r2SCAN run on (110) Cu₄Ge surface [I4/m], terminated by a half layer of Ge over Cu finished: work function = 4.73 eV
HSE06 run on demicheleite-(Br) (bismuth sulfide bromide) [Pnma] finished: calculated band gap = 2.70 eV [experiment: band gap 1.95 eV (experimental value quoted from Springer Materials)]
r²SCAN with HSE06 band edges run on moganite (silicon dioxide) [C2/c], Si-site P, Wyckoff site 8f, x = 0.17, y = 0.25, z = 0.15 finished: zero phonon line (hole capture at charge -1) = 5.84 eV, relaxation energy (hole capture at charge -1) = 1.83 eV, mean phonon energy (hole capture at charge -1) = 79 meV, lower bound on the Huang Rhys factor (hole capture at charge -1) = 23.2, classical barrier to nonradiative capture (hole capture at charge -1) = 2.21 eV, emission peak if radiative (hole capture at charge -1) = 4.01 eV
r2SCAN run on PS₂Sc₄ [Cmcm] finished: permittivity at 633 nm (ε1) = -1.1, permittivity at 633 nm (ε2) = 11